- monoclinic Pb$_{7}$SSe$_{4}$Te$_{2}$ in C2/m, monoclinic, neutral H at an interstitial site, simulation box of 42 atoms: HSE06 hybrid DFT calculated maximum gap around the Fermi energy 0.814 eV, calculated energy gap between occupied and unoccupied states 0.000 eV
- orthorhombic AgNi$_{2}$GaF$_{8}$ in Cmmm, orthorhombic: Hartree-Fock calculated maximum gap around the Fermi energy 13.05 eV, calculated energy gap between occupied and unoccupied states 13.05 eV
- La3NiInS7 in P63, Sb substituting for S (site 1 of 3), 1 in 14: DFT-LDA (remark: not the ground state; doubtful) calculated maximum gap around the Fermi energy 0.938 eV
- scheelite-type LuVO4 in I41/a, C substituting for O, 1 in 16: DFT (PBEsol) calculated maximum gap around the Fermi energy 0.391 eV, calculated energy gap between occupied and unoccupied states 0.391 eV; vs measured: undoped LuVO4 (I41/amd): band gap = 3.76 eV (optical absorption)
- monoclinic Ga$_{2}$Al$_{4}$AsSb$_{5}$ in C2, monoclinic: HSE06 hybrid DFT calculated maximum gap around the Fermi energy 1.414 eV, calculated energy gap between occupied and unoccupied states 1.414 eV
- Rb2YScSe4 in P2/m, Lu substituting for Sc, 1 in 4: r2SCAN+D3(BJ)-ATM calculated maximum gap around the Fermi energy 2.017 eV, calculated energy gap between occupied and unoccupied states 2.017 eV
- UCd2O5 in C2/c: HSE06 hybrid DFT calculated maximum gap around the Fermi energy 3.854 eV, calculated energy gap between occupied and unoccupied states 3.854 eV
- LiCuGa2Se4 in I-42m: HSE06 hybrid DFT calculated maximum gap around the Fermi energy 1.602 eV, calculated energy gap between occupied and unoccupied states 1.602 eV
- SrZrGe2O7 in C2: HSE06 hybrid DFT calculated maximum gap around the Fermi energy 5.852 eV, calculated energy gap between occupied and unoccupied states 5.852 eV
- monoclinic BaGa$_{2}$O$_{4}$ in Cc, monoclinic, Ga-site Al (site 1 of 2), 1 in every 8 substituted: DD-r2SCANH calculated maximum gap around the Fermi energy 6.387 eV, calculated energy gap between occupied and unoccupied states 6.387 eV
- ilmenite-type CaSnO$_{3}$, Sn-site Co, 1 in every 8 substituted: HSE06 hybrid DFT calculated maximum gap around the Fermi energy 2.528 eV, calculated energy gap between occupied and unoccupied states 2.528 eV, net spin magnetisation per cell 5 μ_B, maximum site-projected spin moment 3.352 μ_B; vs measured: undoped CaSnO3 (R-3): band gap = 4.4 eV (powder, optical absorption)
- alpha-NiMoO4 in C2/m, N substituting for O (site 3 of 5), 6.25% N: HSE06 hybrid DFT (remark: doubtful) calculated maximum gap around the Fermi energy 1.611 eV; vs measured: undoped NiMoO4 (monoclinic alpha-NiMoO4, C2/m): band gap = 2.35 eV (powder, UV-Vis absorption)